Simulation summary

| crystal | space group | experiment | theory | remark | net magnetic moment [μB/atom] |
|---|---|---|---|---|---|
| Sc₃ZnIn | Cmcm | - | r2SCAN | - | 0.39 |
| Li₈PuO₆ | R-3 | - | r2SCAN+U | - | 0.27 |
| CaMgSc2Ti5V6N15 | C2 | - | r2SCAN | - | 0.00 |
| LaFeRhGe₂ | I-4m2 | - | r2SCAN | - | 0.00 |
| Mn₂SiGe | P2₁ | MnSi0.5Ge0.5 (alloy, B20 cubic chiral, P213): saturation moment per atom = 0.5 μB (high-field magnetization) | LDA+SOC | - | 0.49 |
| GeSCl2 | Pnna | - | r2SCAN | - | 0.00 |
| Cu₄CoSi₂S₇ | C2 | - | HSE06 | not the ground state | 0.21 |
| VZr₂S₃Se₃ | P3m1 | - | TASK | - | 0.11 |
| CuGa2AsTe2 | Cmc21 | - | r2SCAN+rVV10 | - | 0.00 |
| Ce₂Te₅ | Cmcm | - | r2SCAN+rVV10 | - | 0.26 |
| IrWO₅ | P-1 | - | r2SCAN+rVV10 | the magnetic order is undecided | 0.00 |
| Zr3TaMn8 | Cm | - | r2SCAN | - | 0.41 |
| LiTi₂CoIr₂Al₂ | P-4m2 | - | r2SCAN | - | 0.00 |
| InSbSiSe₅ | P2₁/c | - | r2SCAN+rVV10 | - | 0.00 |
| NbMn₃Ga₂C₂ | P3m1 | - | r2SCAN | - | 0.00 |
| CaMn₄Ge₆ | I-42m | - | r2SCAN | - | 0.00 |
| Ta₂Mo | I4/mmm | - | r2SCAN+rVV10 | - | 0.00 |
| YCu4Al2 | I4/mmm | - | r2SCAN | - | 0.00 |
| CuNiMnO₄ | P4₁22 | - | r2SCAN+U | - | 0.57 |
| CrCoRuGa | F-43m | - | r2SCAN | - | 0.00 |
| AuSiP | R3m | - | r2SCAN | - | 0.00 |
| niobium pyrophosphate | Pca2₁ | - | r2SCAN | - | 0.10 |
| TlYO₃ | Ibca | - | HSE06 | - | 0.00 |
| Na3Ce2Cl8 | C2/m | - | r2SCAN+U | - | 0.23 |